Computed values

Formula	Space group	System	Method	Remark	Atomic volume [Å^3/atom]	observed
W12O35S	P4mm	-	HSE06	-	14.8	-
Cs2FeBrF6	I4/mmm	AFM stacking of FM (001) layers	LDA+U	doubtful: the cells may differ in a second way, such as a distortion that only some of them made, so their differences needn't come from the stated change	17.7	-
BNH	Cm	-	r2SCAN+D4	-	9.0	-
LaScNpO6	P-31c	-	r2SCAN	-	15.0	-
Na2OsO4	P-62m	-	r2SCANh	-	11.7	-
CO2 (carbon dioxide)	P42/mnm	-	r2SCAN+rVV10	-	13.5	CO2 (Pa-3): volume = 14.82 Å³/atom (150 K, diffraction)
BaPdSb2	Cmcm	-	r2SCAN+rVV10	-	28.0	-
La3Al2I4	P3m1	-	r2SCAN	-	37.7	-
HfTaAlC	P-6m2	-	r2SCAN	-	15.2	-
Ca2GeP2	Cmc21	-	PBEsol	-	21.8	-
RbTl2TaO4	Cm	-	N12	-	22.7	-
NiIr3Co4	C222	-	PET-OMat-S (machine-learned potential)	-	12.2	-
BaLaON	R3m	-	r2SCAN	-	19.9	-
SnTe	P63/mmc	-	LAK	-	35.6	SnTe (Fm-3m): volume = 31.45 Å³/atom (diffraction)
PuZnGa	Imma	-	r2SCAN	-	19.1	-
theta-Fe4Al13	-	-	HSEsol	-	14.3	-
Pt3PbSb2	Cmcm	-	PBEsol	-	21.0	-
Pt4AlGa3Ge4	P-43m	ε_[001] = +1%, uniaxial	CHGNet 0.3.0 (machine-learned potential)	-	18.2	-
BaAg2SiSe2S2	Fmm2	-	PBEsol	-	23.7	-
Ti3VW2Rh3Ga3	Imm2	-	PBEsol	not the ground state	14.4	-
Sr6Au2P	Pnnm	-	r2SCAN	-	41.4	-
GaO	Imm2	-	r2SCAN	-	15.4	-
KLuFeO3	Cmcm	-	r2SCAN+U	-	16.5	-
InNbCu4	F-43m	-	PBEsol	-	13.8	-
MgPd3Au4	C222	-	r2SCAN	-	16.3	-
CsZn2NpCl8	R-3	-	r2SCAN+rVV10	-	27.8	-
BaCu3Ga2	Cmcm	-	r2SCAN	-	18.4	-
La3Pt4Zn2	C2/m	-	r2SCAN	-	22.1	-
antifluorite lithium oxide	-	-	r2SCAN	-	8.0	volume = 8.19 Å³/atom (diffraction)
Y2CrSbO7	Imma	-	HSE06	-	11.9	-
Ti8CoOs3	P4/mmm	-	r2SCAN	-	15.1	-
Er2Te4SO14	P-1	-	r2SCAN	-	14.2	volume = 14.03 Å³/atom (100 K, diffraction)